r²SCAN with HSE06 band edges run on NaPO3NH3 (P63), interstitial Na, in equilibrium with the phases into which the crystal would decompose (remark: further charges may be stable) finished: energy of formation for net charge +1 with the electron chemical potential at the VBM = -1.76 eV
r2SCAN run on Fe5Ge (P-3m1), (0001) surface, ending in Fe over Fe and Fe finished: work function = 3.84 eV
r2SCAN run on Nb2W3Mo (Imma) finished: mean Nb Bader volume = 14.0 Å^3, mean W Bader volume = 18.4 Å^3, mean Mo Bader volume = 15.6 Å^3
r2SCAN run on Ti5Zn2Sn (#139) finished: interband ε2 averaged over 800–2500 nm = 37
r²SCAN+rVV10 run on Ca2SiTe4 (#62) finished: calculated VBM–CBM gap = 1.70 eV
dielectric-dependent PBE0 run on amorphous Ca0.5Si0.5O0.91N0.39 on GaN (remark: a learned potential made the glass) finished: calculated Eg (insulator) = 5.388 eV
PET-OMAD-S (machine-learned potential) run on Ta6CN2 (P312) finished: compression modulus = 264 GPa
HLE17 run on B5N3P2 (Imm2), neutral B vacancy (next to 3 N), 70-atom cell finished: calculated widest band gap in the vicinity of the Fermi level = 0.970 eV, calculated occupied-unoccupied gap = 0.000 eV
r²SCAN+rVV10 run on C6H8GdNO9S (#2) finished: total magnetic moment per atom = 0.27 Bohr magnetons per atom
PBEsol+DMFT run on IrNiPd4 (Amm2) finished: largest long-lived d-shell local moment in the paramagnetic state = 0.765 Bohr magnetons, maximum instantaneous local moment of a d shell = 1.036 Bohr magnetons
PBEsol run on CsCl-type FeSi, ε_biax = +2% in the (110) plane, all other strains zero (remark: without LO-TO splitting) finished: ω_max(Γ) = 316 cm-1 [experiment: unstrained FeSi (cubic B20, P213): highest zone-centre phonon 436 cm⁻¹ (Raman scattering)]
HSE06 + spin-orbit coupling run on CaTiS3 (#62), holes finished: highest power factor normalised by the relaxation time at room temperature = 5.9 ×10¹⁰ W/(m K² s), highest power factor normalised by the relaxation time at 600 K = 22 ×10¹⁰ W/(m K² s), highest power factor normalised by the relaxation time at 900 K = 39 ×10¹⁰ W/(m K² s)
r2SCAN run on ordered In0.75Al0.25As (#215) finished: powder SHG coefficient = 84.6 pm/V, maximum SHG coefficient d for parallel pump and harmonic polarizations = 116 pm/V, refractive index (RI) = 3.31, Miller coefficient = 0.086 pm/V
PBEsol run on Ru2B3 (#194), Ga-on-Ru substitution, 3.57% Ga substitution finished: density of electronic states g(E) within roughly 0.4 eV on either side of the Fermi level = 0.239 states/eV per atom
r2SCAN run on Ti2Ag (#164) finished: volumetric mass density = 6.53 g/cm3, E_coh per atom = 4.00 eV atom⁻¹, D(EF) = 0.891 per eV per atom
r2SCAN run on AlAm3S6 (#36) finished: total magnetic moment per atom = 1.80 Bohr magnetons per atom